DFT results

r2SCAN meta-GGA gives Zr₃Ni₃PdAs₄ [Pm] a convex hull distance ΔE_hull of 51 meV/atom, a cohesive energy (E_coh) of 5.10 eV per atom, a DOS at E_F of 0.17 per eV per atom, a γ_bare of 4.3 mJ/(mol K²) and a density ρ of 7.77 g/cm3. r2SCAN meta-GGA gives BaAg₇Al₅ [Imm2] a convex hull distance ΔE_hull of 33 meV/atom, a cohesive energy (E_coh) of 3.22 eV per atom, a DOS at E_F of 0.27 per eV per atom, a γ_bare of 8.3 mJ/(mol K²) and a density ρ of 7.02 g/cm3. r2SCAN meta-GGA predicts that La₃Ni₂B₂N₃ [I4/mmm] has an equilibrium volume at 300 K of 14.23 Å³/atom, a mass density at 300 K of 6.97 g/cm3, a static bulk modulus of 151 GPa, a bulk modulus (0 K) of 148 GPa, a bulk modulus (300 K) of 144 GPa and a C_p(300 K) of 213 J/(mol K). In the lab, La3Ni2B2N3 (I4/mmm) shows a volume of 14.30 Å³/atom (diffraction) and a density of 6.942 g/cm³ (tetragonal, calculated from X-ray cell). r2SCAN meta-GGA gives Ca₃MgNi₁₄ [R3m] a convex hull distance ΔE_hull of 0.0 meV/atom, a cohesive energy (E_coh) of 4.17 eV per atom, a DOS at E_F of 0.71 per eV per atom, a γ_bare of 30.1 mJ/(mol K²) and a density ρ of 6.58 g/cm3. r2SCAN meta-GGA gives CdZnSi₂P₄ [I4̄] a molar heat capacity at constant volume at 50 K of 36.0 J/(mol K), a molar heat capacity at constant volume at 100 K of 80.8 J/(mol K), a molar heat capacity at constant volume at 200 K of 141.6 J/(mol K), a molar heat capacity at constant volume at 298 K of 168.0 J/(mol K), a molar heat capacity at constant volume at 600 K of 190.4 J/(mol K) and a molar heat capacity at constant volume at 1000 K of 196.0 J/(mol K). r2SCAN meta-GGA gives PaInPb2 [P4/mmm] a convex hull distance ΔE_hull of 0.0 meV/atom, a cohesive energy (E_coh) of 3.77 eV per atom, a DOS at E_F of 0.61 per eV per atom, a γ_bare of 5.80 mJ/(mol K²), a density ρ of 11.77 g/cm3 and a formation energy with SOC of -0.187 eV per atom. PBEsol+DMFT gives Ta₃Nb₂Pt [Cmmm] an electronic specific heat coefficient of 11.028 mJ/(mol K²). r²SCAN+U gives olivine manganese orthogermanate (Mn2GeO4) a molar heat capacity at constant volume at 50 K of 21.0 J/(mol K), a molar heat capacity at constant volume at 100 K of 60.9 J/(mol K), a molar heat capacity at constant volume at 200 K of 110.6 J/(mol K), a molar heat capacity at constant volume at 298 K of 135.8 J/(mol K), a molar heat capacity at constant volume at 600 K of 162.4 J/(mol K) and a molar heat capacity at constant volume at 1000 K of 170.1 J/(mol K). PBEsol+DMFT predicts that Hf4Mn [Ibam] (+0.5% biaxial strain in the (001) plane) has an electronic specific heat coefficient of 21.450 mJ/(mol K²). r2SCAN meta-GGA predicts that LaPdZn [P6₃/mmc] has a convex hull distance ΔE_hull of 15 meV/atom, a cohesive energy (E_coh) of 3.88 eV per atom, a DOS at E_F of 0.61 per eV per atom, a γ_bare of 4.32 mJ/(mol K²) and a density ρ of 7.64 g/cm3. r2SCAN meta-GGA gives Ba₂Au₇Ge [P4̄m2] a convex hull distance ΔE_hull of 69 meV/atom, a cohesive energy (E_coh) of 3.69 eV per atom, a DOS at E_F of 0.26 per eV per atom, a γ_bare of 6.2 mJ/(mol K²), a density ρ of 11.73 g/cm3 and a formation energy with SOC of -0.493 eV per atom. PBEsol+DMFT predicts that Mo₅W₄Al [P4/mmm] (lattice parameters set to Ta₅W₄Al values) has an electronic specific heat coefficient of 19.22 mJ/(mol K²). PBEsol+DMFT gives LaNi₄Ag [F4̄3m] an electronic specific heat coefficient of 44.832 mJ/(mol K²). r2SCAN meta-GGA gives MgFe₂Pd₈ [C2/m] a convex hull distance ΔE_hull of 10 meV/atom, a cohesive energy (E_coh) of 4.25 eV per atom, a DOS at E_F of 0.53 per eV per atom, a γ_bare of 13.8 mJ/(mol K²) and a density ρ of 10.15 g/cm3. r2SCAN meta-GGA predicts that MnNiIr₂ [I4̄m2] has a convex hull distance ΔE_hull of 59 meV/atom, a cohesive energy (E_coh) of 5.72 eV per atom, a DOS at E_F of 1.08 per eV per atom, a γ_bare of 10.16 mJ/(mol K²), a density ρ of 15.83 g/cm3 and a formation energy with SOC of -0.199 eV per atom. r2SCAN meta-GGA predicts that EuPdGe3 [I4mm] has a convex hull distance ΔE_hull of 0.0 meV/atom, a cohesive energy (E_coh) of 4.18 eV per atom, a DOS at E_F of 0.41 per eV per atom, a γ_bare of 4.85 mJ/(mol K²) and a density ρ of 7.87 g/cm3. r2SCAN meta-GGA predicts that ScNiPdSn [F-43m] has a convex hull distance ΔE_hull of 35 meV/atom, a cohesive energy (E_coh) of 4.69 eV per atom, a DOS at E_F of 0.49 per eV per atom, a γ_bare of 4.60 mJ/(mol K²), a density ρ of 8.36 g/cm3 and a formation energy with SOC of -0.676 eV per atom. r2SCAN meta-GGA predicts that Hf₂Co [C2/m] has a convex hull distance ΔE_hull of 86 meV/atom, a cohesive energy (E_coh) of 6.01 eV per atom, a DOS at E_F of 0.72 per eV per atom, a γ_bare of 5.13 mJ/(mol K²), a density ρ of 12.78 g/cm3 and a formation energy with SOC of -0.197 eV per atom. PBEsol+DMFT gives CoPtSi₄ [P4/mmm] (at 6 gigapascals) an electronic specific heat coefficient of 3.018 mJ/(mol K²). r²SCAN, harmonic predicts that Ca₂(CO₃)F₂ [Pbcn] has a vib. entropy (298 K, r2SCAN) of 162.4 J/(mol K), a r2SCAN maximum zone-center phonon frequency without the nonanalytic correction of 1534 cm-1, a frequency of the most unstable phonon mode from r2SCAN (negative, or 0 if all modes are stable) of 0 cm-1, a min. optical phonon freq. at Γ (DFT-r2SCAN, neg. if imag.) of 45 cm-1, a mean phonon wavenumber at the r²SCAN level of 435 cm-1 and a zero-point energy (r2SCAN) of 81.0 meV/atom. r²SCAN+U gives AgCoF₅ [C2/c] a vibrational entropy at 50 K of 18.9 J/(mol K), a vibrational entropy at 100 K of 58.1 J/(mol K), a vibrational entropy at 200 K of 130.2 J/(mol K), a vibrational entropy at 298 K of 186.2 J/(mol K), a vibrational entropy at 600 K of 297.5 J/(mol K) and a vibrational entropy at 1000 K of 384.3 J/(mol K). r2SCAN meta-GGA predicts that Ti₅Nb₅Mo₂ [C2/m] has a convex hull distance ΔE_hull of 48 meV/atom, a cohesive energy (E_coh) of 5.57 eV per atom, a DOS at E_F of 1.27 per eV per atom, a γ_bare of 35.8 mJ/(mol K²) and a density ρ of 7.21 g/cm3. a learned potential, harmonic, on a structure that the potential relaxed and DFT didn't gives FeTi₂P₃O₁₂ [R3c] (element: Fe) a first phononic band gap edge ratio from a machine-learned interatomic potential (upper/lower, 1 when there is no gap) of 1.04, a zero-point vibrational energy (ZPVE) from a machine-learning interatomic potential of 92.6 meV/atom, a vibrational entropy at 298 K from a machine-learning potential of 279 J/(mol K), an average vibrational frequency of Fe from a machine-learning potential of 171 cm-1 and a single-axis rms vibrational amplitude of iron at 298 K with a machine learning interatomic potential of 0.086 Å. r²SCAN, harmonic gives CuCd₂₆Se₂₆I [F4̄3m] (element: I) a zero-point energy (r2SCAN) of 22.3 meV/atom, a vib. entropy (298 K, r2SCAN) of 2371 J/(mol K), a centroid of the I-projected phonon DOS calculated with r2SCAN of 80 cm-1, an iodine mean force constant ⟨F⟩ calculated with r2SCAN of 54 N/m, a one-dimensional root-mean-square displacement of iodine at 0 K from r2SCAN of 0.0465 Å and a one-dimensional root-mean-square displacement of iodine at 298 K from r2SCAN of 0.161 Å. r2SCAN meta-GGA predicts that YNiGe₂ [Cmcm] has a vibrational entropy at 50 K of 12.4 J/(mol K), a vibrational entropy at 100 K of 44.4 J/(mol K), a vibrational entropy at 200 K of 98.0 J/(mol K), a vibrational entropy at 298 K of 134.4 J/(mol K), a vibrational entropy at 600 K of 202.0 J/(mol K) and a vibrational entropy at 1000 K of 252.4 J/(mol K). r2SCAN meta-GGA predicts that Ca₃PtO₆ [R3̄] has a convex hull distance ΔE_hull of 63 meV/atom, a cohesive energy (E_coh) of 5.05 eV per atom, a DOS at E_F of 0.56 per eV per atom, a γ_bare of 13.2 mJ/(mol K²), a density ρ of 4.93 g/cm3 and a formation energy with SOC of -2.174 eV per atom. PBEsol+DMFT gives VNb₂ [I4/mmm] (lattice parameters set to VW₂ values) an electronic specific heat coefficient of 12.450 mJ/(mol K²). PBEsol+DMFT gives the (11-20) surface of CoAg [P3m1] (4.0 Å film) an electronic specific heat coefficient of 93.68 mJ/(mol K²). r²SCAN+rVV10, harmonic, at constant volume gives Ba₂HfTiO₆ [Fm3̄m] a constant-volume heat capacity at 298 K (r2SCAN, harmonic approximation) of 204 J/(mol K). r²SCAN+rVV10 gives BaCaAg₂Bi₂ [P3̄m1] a convex hull distance ΔE_hull of 2 meV/atom, a cohesive energy (E_coh) of 3.36 eV per atom, a DOS at E_F of 0.016 per eV per atom, a γ_bare of 0.24 mJ/(mol K²), a density ρ of 7.68 g/cm3 and a formation energy with SOC of -0.698 eV per atom. r2SCAN meta-GGA predicts that MgV₄Rh₅ [P4/mmm] has a convex hull distance ΔE_hull of 49 meV/atom, a cohesive energy (E_coh) of 5.19 eV per atom, a DOS at E_F of 0.77 per eV per atom, a γ_bare of 18.2 mJ/(mol K²) and a density ρ of 8.88 g/cm3. r2SCAN meta-GGA gives Sr₅Au₂Ge₂ [Cmce] a convex hull distance ΔE_hull of 59 meV/atom, a cohesive energy (E_coh) of 3.30 eV per atom, a DOS at E_F of 0.64 per eV per atom, a γ_bare of 13.68 mJ/(mol K²), a density ρ of 5.79 g/cm3 and a formation energy with SOC of -0.682 eV per atom.